| Formula | Symmetry | System | Theory | Remark | Result | observed |
|---|---|---|---|---|---|---|
| Al4InCo | Pm | - | MACE-MPA-0 (machine-learned potential) | - | formation energy 0.0 eV/atom | - |
| InWO4 | C2/m | (31-1) surface | r²SCAN+U | perhaps lowered by a distortion | surface energy 0.8 J/m2 | - |
| PtCo3Sc4 | Pmmm | - | DFT-r2SCAN | - | colour CIELAB (L*) 73; colour CIELAB (a*) 5; colour CIELAB (b*) -3; colour CIELAB (C*) 6 | - |
| BaMn2Sb2 | I4/mmm | - | rVV10 | - | spin moment of Mn 3.62 μB | ordered moment = 3.83 μB (for Mn, at 6 K, by neutron diffraction, on a single crystal) |
| C17H14ClNO5 | P-1 | - | r²SCAN+rVV10 shifted to the HSE06 gap | - | onset of direct absorption at 1 per μm 3.27 eV; theoretical onset above band gap 0.05 eV; onset of direct absorption at 10 per μm 4.57 eV; direct absorption at 589 nm 0.00 per μm; efficiency of an ideal solar cell 0.5 μm thick by direct absorption 1.4 % | - |
| Pu2FrF8 | C2/m | - | DFT-HSE06 | - | theoretical gap of one spin 7.86 eV | - |
| TaAl3–GaN (000-1) interface | - | - | r²SCAN with HSE06 band edges | this method failed its lab check | electron barrier 1.41 eV; hole barrier 1.74 eV | - |
| Au3Rh3Sc2 | Pmmm | - | DFT-r2SCAN | - | reflectance (450 nm) 61 %; reflectance (550 nm) 62 %; reflectance (633 nm) 60 %; reflectance (650 nm) 59 % | - |
| Ti2Y2Si2C | I4/mmm | - | DFT-r2SCAN | - | field gradient Vzz (Y) -5.97 ×10²¹ V/m²; field gradient's asymmetry (Y) 0.00; field gradient Vzz (Ti) -11.8 ×10²¹ V/m²; field gradient's asymmetry (Ti) 0.01; quadrupole coupling size (Ti) 70.6 MHz; highest NQR line (Ti) 15.1 MHz | - |
| Zn2SeS | R3m | substitutional lithium on the zinc site (LiZn), at (0, 0, 0.49), Wyckoff 3a | DD-RSH-CAM | further charges may be stable | transition level above valence band (+1/-1) 0.13 eV; transition level below conduction band (+1/-1) 3.11 eV | - |
| Sn2LiNaBr6 | R3 | substitutional lead on the tin site (PbSn) (site 1 of 2), 1 in every 6 substituted | DFT-HSE06 | - | theoretical widest gap near the Fermi level 3.402 eV; theoretical gap between filled and empty levels 3.402 eV | - |
| YBO3 | Ama2 | - | DFT-r2SCAN | - | field gradient Vzz (Y) -11.1 ×10²¹ V/m²; field gradient's asymmetry (Y) 0.91; field gradient Vzz (B) 2.72 ×10²¹ V/m²; field gradient's asymmetry (B) 0.03; quadrupole coupling size (B) 2.67 MHz; highest NQR line (B) 1.33 MHz | - |
| Mn2HfAs2 | I4/mmm | -1% (110) biaxial strain | PBEsol+DMFT | - | largest lasting moment of a d shell in the paramagnet 0.404 μB; largest instantaneous moment of a d shell 1.922 μB; mass enhancement of the quasiparticles 1.443 | - |
| Sc5PS4 | I4/m | - | DFT-r2SCAN | - | density 3.56 g/cm³; energy above competing phases 2 meV/atom; cohesive energy 5.58 eV/atom; states at Fermi level 0.51 per eV per atom | - |
| Zn4Hg3Te7 | R3m | R3m ordering, 14% unlike pairs | DFT-r2SCAN | - | volume 31 Å³/atom | - |
| ScGeTe3 | P-31m | on the lattice of ScSiTe3 | r²SCAN+D3(BJ) | without LO-TO splitting | highest zone-center phonon frequency 300 cm-1 | - |